Laboratory data

- Nb3Ge (A15, Pm-3n, Z = 2, CVD, unirradiated, about 76 at% Nb, X-ray diffraction): unit cell volume (experimental) 136 Å³, or 16.99 Å³ per atom
- U3Si (cubic, Pm-3m, 4 atoms per cell): unit cell volume (experimental) 82.09 Å³, or 20.52 Å³ per atom
- Fe3O4 (Fd-3m, 56 atoms per cell, diffraction): unit cell volume (experimental) 592.7 Å³, or 10.58 Å³ per atom
- Mg3Ce (D0_3, Fm-3m, Z = 4): unit cell volume (experimental) 408.5 Å³, or 25.53 Å³ per atom
- Ga2O3 (α, corundum, R-3c, hexagonal axes, 30 atoms per cell): unit cell volume (experimental) 288.6 Å³, or 9.62 Å³ per atom
- EuAl9Co2 (P6/mmm, 12 atoms per cell, 293 K, diffraction): unit cell volume (experimental) 208.8 Å³, or 17.40 Å³ per atom
- SmRu2 (Fd-3m, Z = 8, diffraction): unit cell volume (experimental) 432.8 Å³, or 18.03 Å³ per atom
- Tl2SnCl6 (Fm-3m, 36 atoms per cell, diffraction): unit cell volume (experimental) 991 Å³, or 27.53 Å³ per atom
- Mg3BN3 (P63/mmc, Z = 2, diffraction): unit cell volume (experimental) 174.5 Å³, or 12.46 Å³ per atom
- Nd5Co19B6 (P6/mmm, 30 atoms per cell, diffraction): unit cell volume (experimental) 379.9 Å³, or 12.66 Å³ per atom
- Rb2ReCl6 (K2PtCl6 type, Fm-3m, 36 atoms per cell): unit cell volume (experimental) 991 Å³, or 27.53 Å³ per atom
- Ti (α, hP2, P63/mmc, 2 atoms per cell, 298 K): unit cell volume (experimental) 35.31 Å³, or 17.65 Å³ per atom